Crystal  Symmetry  Case  Theory  Remark  Result  measured
CsAg2F7  C2/c  -  r²SCAN  -  energy separation between the two highest valence bands 0.00 eV  -
Cr2CuAs2  P4/nmm  -  r2SCAN+rVV10  -  ΔEf -0.1 eV per atom  -
Mg3Pt4B3  I-43d  -  r²SCAN  -  zz component of the Mg electric-field-gradient tensor in its principal axis system 0.76 ×10²¹ V/m²; asymmetry parameter of the electric field gradient at Mg 0.00; magnitude of the Mg quadrupole coupling constant 3.66 MHz; highest zero-field quadrupole resonance frequency of the Mg nuclei 1.10 MHz; zz component of the B electric-field-gradient tensor in its principal axis system -0.85 ×10²¹ V/m²; asymmetry parameter of the electric field gradient at B 0.00  -
SrCo2As2  I4/mmm  -  SevenNet-l3i5 (machine-learned potential)  -  volume per atom 18 A^3/atom  -
CsLiCN2  P2/c  V_N, growth conditions most conducive to defect formation  r2SCAN with HSE06 band edges  -  formation energy at the VBM for charge state +1 -1.45 eV; formation energy at the VBM for charge state 0 1.76 eV; formation energy at the VBM for charge state -1 5.53 eV; formation energy at the VBM for charge state -2 9.98 eV  -
(01-13) 1T-SiTe2 surface  P-3m1  -  r2SCAN+rVV10  -  vacuum work function 4.9 eV  -
LuTiTaO6  P21/c  -  r²SCAN  -  highest principal lattice thermal conductivity (LTC) at room temperature from an r2SCAN phonon BTE calculation 4.31 W/m·K  -
MgZrRu4  F-43m  +2% isotropic strain within the (001) plane  r²SCAN  without LO-TO splitting  highest optical phonon frequency at Γ 305 cm^-1  -
Ba2RhPdSn4  Amm2  -3% isotropic strain within the (100) plane  GGA-PBEsol  doubtful: the k-mesh, or the interpolation on it, may be too coarse  mean density of states in a window of roughly ±0.2 eV centred on EF 0.436 states/eV per atom  -
HfBeSi  P63/mmc  -  r2SCAN+rVV10  -  shear elastic modulus 129 GPa; modulus of elasticity in tension 303 GPa  -
Ga0.5In0.5As/AlSb0.375As0.625 heterostructure grown on InP(001)  -  -  HSE06 with spin–orbit coupling  -  conduction-band edge of AlSb0.375As0.625 above that of Ga0.5In0.5As 0.775 eV; valence-band edge of Ga0.5In0.5As above that of AlSb0.375As0.625 0.096 eV; calculated band gap Eg of Ga0.5In0.5As 0.652 eV; calculated band gap Eg of AlSb0.375As0.625 1.523 eV  -
PrOs4As12  Im-3  189Os Mössbauer spectrum  r²SCAN  -  osmium isomer shift δIS (rel. to Ir-189 source) 0.45 mm/s  -
V5Te8  P-3m1  -  r2SCAN+rVV10  -  relative change in magnetic moment per unit volumetric strain, (dM/M)/(dV/V) 0.52; modulus of hydrostatic compression 49.8 GPa  -
Fr2Cs3RbH6  Cm  -  HSE  -  calculated band-gap energy 3.1 eV  -
Pd2TeSe2  P21/m  -  r²SCAN  -  zz component of the Te electric-field-gradient tensor in its principal axis system -12.0 ×10²¹ V/m²; asymmetry parameter of the electric field gradient at Te 0.29  -
Ba3Y2O6  Pbam  -  r²SCAN  -  bulk modulus 82 GPa  -
MgCdHg2Se4  P-1  +2.4% biaxial strain in the (010) plane  GGA-PBEsol  -  volume per atom 26 A^3/atom  -
Ca5MgGa6  Immm  -  r²SCAN  -  ωp 3.77 eV; Fermi-surface rms average of vF 6.39 ×10⁵ m/s; product of resistivity and mean free path 23.7 ×10⁻¹⁶ Ω m²; minimum plasma energy ħω_p 2.95 eV; largest intraband plasma frequency 4.13 eV; resistivity–mean free path product along the best axis 19.9 ×10⁻¹⁶ Ω m²  -
Sr2Mg3O5  Immm  -  GGA-PBEsol  -  lowest optical-branch frequency at the BZ center (negative for an imaginary mode) -102.5 cm^-1; mean electronic dielectric constant ε∞ 3.810; long-wavelength refractive index n∞ averaged over polarisation directions 1.952  -
Pb2CdS3  Immm  -  LDA  -  bulk modulus 71 GPa  -
GeS2  I-42d  pressure: 4 GPa  HSE  -  calculated band-gap energy 3.2 eV  GeS2 (phase not stated) at ambient pressure: band gap = 3.4 eV
AlPO4  I-4  -  r2SCAN+rVV10  -  volumetric mass density 1.81 g/cc; E_hull (compound itself excluded from the hull) 46 meV/atom; E_coh 5.96 eV per atom  AlPO4 (trigonal, P3121): density = 2.56 g/cm³ (single crystal, 298 K)
ZnIn2Te3Se  P1  Se_Te, lattice site 1a (0.39 0.36 0.73), growth environment most favourable for its incorporation  r2SCAN+rVV10 with HSE06 band edges  -  defect formation energy at mid-gap 0.03 eV  -
beta′-As2Te3  P21/m  -  HSE  -  ratio of electrical conductivity to relaxation time along the highest-conductivity axis at room temperature without doping 2.7e-05 ×10¹⁸ per Ω m s; ratio of electrical conductivity to relaxation time along the highest-conductivity axis at 600 K without doping 0.038 ×10¹⁸ per Ω m s; ratio of electrical conductivity to relaxation time along the highest-conductivity axis at 900 K without doping 0.56 ×10¹⁸ per Ω m s; undoped electrical conductivity over relaxation time along the second principal axis at room temperature 2.5e-05 ×10¹⁸ per Ω m s; undoped electrical conductivity over relaxation time along the second principal axis at 600 K 0.032 ×10¹⁸ per Ω m s; undoped electrical conductivity over relaxation time along the second principal axis at 900 K 0.45 ×10¹⁸ per Ω m s  -
Cu2TaSe4  P-42m  -  r2SCAN+rVV10  metallic, and in good metals electrons carry most of the heat  K/G 1.93; P-wave velocity VP 2.69 km/s; shear-wave speed cs 1.49 km/s; average sound speed v_avg 1.66 km/s; Debye characteristic temperature 171 K; κ_min 0.38 W/m·K  -
Cu2Zn0.333Mg0.667SiSe4  Pmn21  configurationally random alloy  r²SCAN  -  ΔEf -0.6 eV per atom  -
(110) L21 TiRu2Si surface  -  thickness t = 10.5 Å  r²SCAN  -  calculated band-gap energy 0.0 eV  bulk TiRu2Si (Fm-3m): band gap = 0.24 eV (polycrystal)
Rb2YbI4  I4/mmm  -  r2SCAN+rVV10  -  closest Yb–I contact distance 3.01 Å; closest Rb–I contact distance 3.56 Å  -
C5H8N4O4  Cc  -  r2SCAN+D3(BJ)  without LO-TO splitting  highest optical phonon frequency at Γ 3589 cm^-1  -
Ti4CoCu  P4/mmm  -  r²SCAN  -  real dielectric function ε1(633 nm) 1.1; ε2 at 633 nm 29  -
wurtzite-stannite Cu2CdGeS4  Pmn21  -  HSE06 with spin–orbit coupling  -  Seebeck tensor component Saa at 900 K without doping -576 μV/K; thermopower S (undoped, b direction, 900 K) -690 μV/K; Seebeck coefficient along c at zero doping and T = 900 K -712 μV/K  -
Mg3Sc(AsO4)(SO4)3  P-4m2  -  a hybrid's calculation of manganese's light (HSE06 ΔSCF on r2SCAN+U's structure, scaled to measurement)  -  luminescence energy of divalent manganese 2.58 eV  -